Simulation summary

PBEsol predicts that Sc<sub>2</sub>Zn in I4/mmm has a mean atomic volume of 20.1 Å³/atom.

r2SCAN+rVV10 gives C<sub>5</sub>H<sub>11</sub>NO<sub>2</sub>S in C2/c a mean atomic volume of 8.6 Å³/atom. Experimentally, it has a volume of 9.06 Å³/atom (105 K, diffraction).

SevenNet-l3i5+D3(BJ) (machine-learned potential) predicts that Ca<sub>3</sub>GeO<sub>5</sub> in P-43m (-1.5% isotropic strain within the (001) plane) has a mean atomic volume of 14.2 Å³/atom.

r2SCAN+U predicts that K<sub>4</sub>NiO<sub>4</sub> in P4<sub>2</sub>/nmc has a mean atomic volume of 17.6 Å³/atom.

r²SCAN gives Ti2RhPd in P4/mmm a mean atomic volume of 15.1 Å³/atom.

r²SCAN gives SiB<sub>4</sub>O<sub>8</sub> in I-4 a mean atomic volume of 13.4 Å³/atom.

r2SCAN+U gives NaNi<sub>2</sub>P<sub>3</sub>O<sub>10</sub> in P2<sub>1</sub>/m a mean atomic volume of 10.9 Å³/atom.

HSE06 gives ordered Sn<sub>0.5</sub>Ge<sub>2.5</sub>C in Cmm2 (at a pressure of 2 GPa) a mean atomic volume of 17.7 Å³/atom.